PET-OMAD-S (machine-learned potential) run on K2PtC2 (P-3m1) (remark: without LO-TO splitting) finished: highest Γ-point phonon frequency = 1790 cm⁻¹; vs measured: highest zone-centre phonon 1840 cm⁻¹ (powder, Raman)
PET-OMAD-S (machine-learned potential) run on W2RuPt (Pmm2) (remark: without LO-TO splitting) finished: highest Γ-point phonon frequency = 203 cm⁻¹
DFT (PBEsol) run on WMoC (I-4m2) (remark: without LO-TO splitting) finished: highest Γ-point phonon frequency = 766 cm⁻¹
r2SCAN+rVV10 run on LuWN3 (Pna21) (remark: without LO-TO splitting) finished: highest Γ-point phonon frequency = 966 cm⁻¹
DFT (PBEsol) run on chalcopyrite AgInS2 (remark: without LO-TO splitting) finished: highest Γ-point phonon frequency = 312 cm⁻¹
r2SCAN meta-GGA run on Ag2CuIn (I-4m2) (remark: without LO-TO splitting) finished: highest Γ-point phonon frequency = 167 cm⁻¹
DFT (PBEsol) run on HfRuPdSi2 (I-4m2) (remark: without LO-TO splitting) finished: highest Γ-point phonon frequency = 558 cm⁻¹
MACE-MPA-0 (machine-learned potential) run on BaV2H2 (P-3m1) (remark: without LO-TO splitting) finished: highest Γ-point phonon frequency = 1639 cm⁻¹
PET-MAD-S 1.6 (machine-learned potential) run on TaMo2CN2 (P3m1) (remark: without LO-TO splitting) finished: highest Γ-point phonon frequency = 683 cm⁻¹
r2SCAN meta-GGA run on NaSbSe2 (R-3m) (remark: without LO-TO splitting) finished: highest Γ-point phonon frequency = 192 cm⁻¹
DFT (PBEsol) run on LiAg2Al (Fm-3m) (remark: without LO-TO splitting) finished: highest Γ-point phonon frequency = 370 cm⁻¹
PET-OMAD-S (machine-learned potential) run on MgO (Fm-3m) (remark: without LO-TO splitting) finished: highest Γ-point phonon frequency = 399 cm⁻¹; vs measured: highest zone-centre phonon 396 cm⁻¹ (rocksalt, single crystal, 300 K, infrared spectroscopic ellipsometry)